DFT results

Crystal & Space group & Case & Functional & Average volume per atom [Å^3/atom] & experiment \\
\hline
BaYAgSe3 & Cmcm & +2% biaxial strain in the (001) plane & PBEsol & 26.7 & unstrained BaYAgSe3 (Cmcm): volume = 26.36 Å³/atom (diffraction) \\
NaEuW$_2$O$_8$ & I$\bar{4}$, tetragonal & - & r²SCAN & 13.0 & - \\
Ga$_5$AlAs$_4$Sb$_2$ & P3m1, trigonal & -1.2% biaxial strain in the (0001) plane & r²SCAN & 24.3 & - \\
K$_2$TaSCl$_5$ & I4mm, tetragonal & - & PBEsol & 26.5 & - \\
Ba$_3$Pd$_4$Ge$_2$ & C2/m, monoclinic & - & r²SCAN & 25.1 & - \\
CaTiPbO$_5$ & P$\bar{1}$, triclinic & - & r²SCAN & 13.0 & - \\
CaIn$_2$Se$_4$ & Fd$\bar{3}$m, cubic & - & PET-OMat-S (machine-learned potential) & 29.4 & - \\
Na$_3$PdH$_4$ & Pmn2$_1$, orthorhombic & - & r²SCAN & 13.1 & - \\